| Formula | Symmetry | System | Functional | Volume [Å3/atom] | experimental value |
|---|---|---|---|---|---|
| BaAg<sub>2</sub>GeSe<sub>4</sub> | I222 | - | r²SCAN+rVV10 | 26.4 | volume = 26.44 Å³/atom (diffraction) |
| CsRbKIrBr<sub>6</sub> | F-43m | - | DFT (PBEsol) | 33.6 | - |
| La<sub>4</sub>PdO<sub>7</sub> | C2/m | - | DFT (PBEsol) | 15.1 | volume = 15.51 Å³/atom (diffraction) |
| MoCu<sub>3</sub> | Pmmn | - | HSE06 hybrid DFT | 12.7 | - |
| CaGeI4 | C2/m | - | r²SCAN+rVV10 | 37.9 | - |
| ZrPt8 | I4/mmm | - | r²SCAN+SOC | 15.7 | - |
| C<sub>6</sub>Cl<sub>4</sub>O<sub>2</sub> | P2<sub>1</sub>/c | (001) in-plane biaxial strain of +0.75% | r²SCAN+rVV10 | 16.4 | unstrained C6Cl4O2 (P21/c): volume = 16.71 Å³/atom (123 K, diffraction) |
| CoGe2As4 | P-3m1 | - | r2SCAN meta-GGA | 21.1 | - |
| V<sub>6</sub>GaN | R-3 | - | DFT (PBEsol) | 12.3 | - |
| cadmium oxide | Pm-3n | - | r2SCAN meta-GGA | 20.3 | CdO (Fm-3m): volume = 12.94 Å³/atom (diffraction) |
| InB<sub>3</sub>O<sub>6</sub> | Pca2<sub>1</sub> | - | r2SCAN meta-GGA | 8.3 | - |
| TaCoTe<sub>2</sub> | P2<sub>1</sub>/c | under 4.5 GPa | rev-vdW-DF2 | 20.6 | TaCoTe2 (P21/c) at ambient pressure: volume = 22.21 Å³/atom (298 K, diffraction) |
| ordered Cs<sub>0.5</sub>K<sub>0.5</sub>IO<sub>3</sub> | Pm | - | DFT (PBEsol) | 18.3 | - |
| Ba<sub>3</sub>Sm<sub>4</sub>O<sub>9</sub> | R3 | - | r²SCANh | 18.1 | - |
| Sc<sub>3</sub>SbTe<sub>3</sub> | P2/m | - | r²SCAN+rVV10 | 28.8 | - |
| In<sub>2</sub>SbSe | P4/mmm | - | r²SCAN+rVV10 | 26.1 | - |